DFT results

Compound  Symmetry  Method  Result  measured
C4H8AgNO2S  P212121  r2SCAN+rVV10  volume 9.4 Å³/atom  volume 9.73 Å³/atom (90 K, diffraction)
In4Te3 (100) (Pnnm)/MgF2 (100) (P4_2/mnm) stack  -  r2SCAN+rVV10  work of separation 0.43 J/m²; shortest distance across 2.39 Å; interface dipole -0.10 eV  -